When Fe2Ni6Rh [C2/m, #12] is calculated with DFT (r2SCAN), the theoretical band gap is 0.0 eV. When W2MoTe4Se2 [P3m1, #156] is calculated with hybrid DFT (HSE06), the theoretical band gap is 0.7 eV. We ran r2SCAN+rVV10 on Rb2OsOCl5 [I4mm, #107] and found that its theoretical band gap is 0.4 eV. When InGaAlP3 [C2221] is calculated with hybrid DFT (HSE06), the theoretical band gap is 2.3 eV. We ran hybrid DFT (HSE06) on Sr3SeS2 [P-3m1, #164] and found that its theoretical band gap is 3.2 eV. We ran r2SCAN+U on brannerite-type MnV2O6 [C2/m] and found that its theoretical band gap is 1.3 eV. Measurements on it find a band gap of 1.31 eV (powder, diffuse reflectance). When Hf2Fe5GeB2 [P4/mbm, #127] is calculated with hybrid DFT (HSE06), the theoretical band gap is 0.0 eV. We ran hybrid DFT (HSE06) on gallium mononitride and found that its theoretical band gap is 3.2 eV. When it is measured, the band gap is 3.45 eV (wurtzite, 298 K). When Ba2Mg2As2S [R-3m, #166] is calculated with G0W0 with spin-orbit coupling, the theoretical band gap is 2.2 eV. When Y16AgZn7S32 [P-43m, #215] is calculated with r2SCANh, the theoretical band gap is 0.0 eV. When HgCdSe2 [Cm, #8] (on the lattice of HgCdS2) is calculated with hybrid DFT (HSE06), the theoretical band gap is 0.9 eV. When TlCu2OsCl8 [P-1, #2] is calculated with r2SCAN+rVV10, the theoretical band gap is 0.0 eV. When Ag2HgSiTe4 [Pc, #7] is calculated with hybrid DFT (HSE06), the theoretical band gap is 1.1 eV. We ran WC on Ca2Pt5AuAl4 [Cmmm] (-0.75% uniaxial strain along [001]) and found that its theoretical band gap is 0.0 eV. We ran BLYP on NbMoSi4C6 [P3m1, #156] and found that its theoretical band gap is 0.0 eV. We ran HSE06+D3(BJ) on romarchite (tin(II) oxide) (+2.4% uniaxial strain along [110]) and found that its theoretical band gap is 0.3 eV. Experimentally, unstrained SnO (P4/nmm) has a band gap of 0.7 eV (indirect, optical absorption).